Calculated properties

compound; symmetry; case; method; result; measured
CaCdZnSe₃; Imm2, No. 44; -; M06-SX; computed smallest direct gap 2.451 eV; -
LiPb (101̄1)/Ti₂AlN (0001) stack; -; -; r2SCAN+rVV10; "work of separation 2.88 J/m²; shortest distance across 2.82 Å; contact potential -0.782 eV"; -
delafossite CuAlO2; R-3m; +3% biaxial strain in the (10-10) plane; LDA; "lowest optical phonon at the zone centre (negative if imaginary) 162.2 cm⁻¹; mean electronic relative permittivity 5.706; long-wavelength refractive index (mean over directions) 2.389"; unstrained CuAlO2 (R-3m): electronic permittivity = 5.1 (single crystal, in the basal plane, fit to refractive-index dispersion from interference fringes)
arsenopyrite-type RuAsS; -; calculated at 300 K; r2SCAN; "median free path (heat carriers) 110 nm; median speed (heat carriers) 3.6 km/s; median lifetime (heat carriers) 27 ps"; -